Computed values

We ran HSE06 on trigonal LiVMoF6 in P-31c and found that its max. abs. magnetic moment per V atom (within atomic spheres) is 2.28 μB and its max. abs. magnetic moment per Mo atom (within atomic spheres) is 1.80 μB. We ran r2SCAN on orthorhombic BiCmS3 in Pnma and found that its EFG tensor eigenvalue Vzz for Bi is -20.6 ×10²¹ V/m², its asymmetry parameter of the electric field gradient at Bi is 0.19, its absolute value of the nuclear quadrupole coupling constant of bismuth is 211 MHz and its max. NQR freq. (Bi) is 35.0 MHz. When Pb3Te2Br2 in C2/m is calculated with PBEsol (remark: doubtful), the static dielectric constant is 40. We ran r²SCAN+rVV10 with HSE06 band edges on I4/mmm Gd2BiO2(101) on Fm-3m Na2Se(110) (remark: this method failed a lab check: a barrier's change between two metals on one substrate; 4f levels left out) and found that its Schottky barrier height for electrons is 0.68 eV and its Schottky barrier height for holes is 2.27 eV. We ran r2SCAN on tetragonal SrLa2B15H2 in I4/mmm and found that its net magnetic moment μ is 0.0 μ_B/atom. When Sr2Cu(HSeO3)2(SeO3)2 in P-1 is calculated with r2SCAN, the valence-band hole effective mass at an angle of 11° to the reciprocal axis a* is 41 m₀. We ran r2SCAN on rhombohedral Pt5Sn in R32 and found that its EFG tensor eigenvalue Vzz for Sn is 8.20 ×10²¹ V/m² and its asymmetry parameter of the electric field gradient at Sn is 0.00. When tetragonal Zn2GeTiP4 in I-4 is calculated with PBEsol, the E_f is -0.2 eV/atom. When monoclinic Ba3P14 in P21/c (temp. 600 K) is calculated with r2SCAN, the κ_lat (a axis) is 0.53 W m-1 K-1, the phonon thermal conductivity along b is 0.41 W m-1 K-1 and the lattice thermal conductivity along the c axis is 0.46 W m-1 K-1. When monoclinic ZrTiTe4 in P2/m (+3.6% shear, axes [010] and [100]) is calculated with r²SCAN+D3(BJ), the lowest optical phonon frequency at Γ (imaginary shown as negative) is 76.27 cm^-1. We ran r2SCAN on orthorhombic Ca2Pd4Zn3 in Cmce and found that its ε2 at 3 eV excluding the intraband (Drude) term is 8.6 and its ε2 at 5 eV excluding the intraband (Drude) term is 4.6. When orthorhombic FrFe2S3 in Cmcm is calculated with r²SCAN+rVV10, the DOS effective mass md* of the conduction band is 14 m₀, the NC (300 K) is 1.2e+21 cm⁻³, the energy distance to the next-lowest conduction band with the same spin orientation is 0.00 eV, the effective hole mass is 7.9 m₀, the m*_DOS,h is 7.0 m₀ and the valence-band effective DOS at 300 K is 4.6e+20 cm⁻³. We ran r²SCAN+rVV10 on a (001) slab of orthorhombic SrSc2Se4 in Pnma (terminated by Se over Sr) and found that its direction-averaged surface stress (tensile positive) is 0.3 N/m. When a (102) slab of orthorhombic ZrVFe in Amm2 is calculated with r2SCAN, the surface energy γ is 2.4 J/m^2. When La6CoIrPt2 in R3 is calculated with r2SCAN, the mean atomic volume is 30 A^3/atom. We ran r2SCAN on monoclinic Sr2As2O2S3 in C2/m and found that its mean atomic volume is 20 A^3/atom. When tetragonal Ba3Mn2S6 in I4/mmm is calculated with r2SCAN (remark: the magnetic order is undecided), the net magnetic moment μ is 0.7 μ_B/atom. When FeRh2Ir2 in Immm is calculated with r2SCAN (remark: metallic, and in good metals electrons carry most of the heat), the B/G is 1.85, the longitudinal acoustic velocity is 5.57 km s⁻¹, the transverse acoustic velocity is 3.12 km s⁻¹, the average acoustic velocity is 3.47 km s⁻¹, the TD is 433 K and the κph,min is 1.2 W m-1 K-1. We ran r2SCAN on alpha-AgAlO2 (under uniaxial strain of -1.5% in the [11-20] direction) and found that its energy at which optical absorption first reaches 10 per micrometre is 3.371 eV, its optical reflectance for 589 nm light is 17.76 %, its real refractive index (589 nm) is 2.457, its k at 589 nm is 0.000, its real refractive index (193 nm) is 0.926 and its k at 193 nm is 1.151. We ran r2SCAN on monoclinic Ca(OH)2 in P21/c and found that its bulk modulus B0 is 56 GPa. In experiments on Ca(OH)2 (P-3m1), the bulk modulus is 31.6 GPa (single crystal, Brillouin scattering). We ran r2SCAN on tetragonal NbV5Mo4 in P4/mmm and found that its CIELAB lightness is 82, its a* value is -2, its CIELAB yellow-blue coordinate b* is 3 and its chroma in the CIE L*a*b* colour space is 4. We ran r2SCAN on tetragonal MgMoNi6 in P4/mmm and found that its worst-axis ρ0λ is 46.5 ×10⁻¹⁶ Ω m². We ran r²SCAN+rVV10 on triclinic Nb2WMoSe8 in P1 and found that its unit-cell edge length a is 3.389 Å, its length of lattice vector b is 5.866 Å and its lattice parameter c is 13.36 Å. We ran PBEsol on In4PAsSb2 in I-4 and found that its mean atomic volume is 30 A^3/atom. When Pna21 ZnGeN2(010) on Pbca HfO2(010) is calculated with r²SCAN+rVV10 with HSE06 band edges, the VBO (ZnGeN2 − HfO2) is 1.45 eV and the CBO (ZnGeN2 − HfO2) is -1.30 eV. We ran r2SCAN on CsCl-type UAs and found that its U 6d orbital occupancy per atom is 2.5, its U 5f orbital occupancy per atom is 3.0, its barycentre of the filled part of the U 5f band referenced to the Fermi energy is -0.63 eV, its As 4s orbital occupancy per atom is 1.4, its barycentre of the filled part of the As 4s band referenced to the Fermi energy is -10.65 eV and its As 4p orbital occupancy per atom is 3.4. When monoclinic Os2NBr8 in C2/m is calculated with r²SCAN+rVV10, the unsigned on-site spin magnetic moment (Os, w/ SOC) is 0.25 μB. We ran HSE06 on monoclinic Ba2VO4 in P21/c and found that its calculated minimum direct band gap is 2.61 eV. We ran r²SCAN with HSE06 band edges on Al on Zr's site in ZrSiO4 in I41/amd and found that its photoluminescence linewidth at 300 K for recombination of a conduction-band electron with the defect in charge state 0 is 0.75 eV. We ran r2SCAN on monoclinic RhIr2Te6 in C2/m and found that its intermediate principal plasma energy normalized to the largest is 0.80, its fraction of incident solar radiation absorbed by a flat surface is 51 %, its luminous transmittance in daylight (10 nm film) is 19 %, its localized surface plasmon resonance quality factor −ε1/ε2 at 633 nm is 0.00, its optical reflectance for 633 nm light is 49 % and its difference in %R between polarizations (λ = 633 nm) is 4 points. We ran PBEsol on tetragonal V3Au2 in I4/mmm and found that its C33 is 226.7 GPa, its C44 is 63.96 GPa, its Poisson's ratio (Hill) is 0.372, its polycrystalline longitudinal sound velocity is 4.615 km s⁻¹, its transverse acoustic velocity vT in polycrystalline form is 2.084 km s⁻¹ and its Debye temperature (elastic) is 286.7 K. When a neutral La-site vacancy in hexagonal LaAg3In2 in P63/mmc (36-atom cell, μi = μi(pure element)) is calculated with vdW-DF2 (remark: doubtful: it includes the strain energy of another functional's geometry), the energy of formation is 1.3 eV.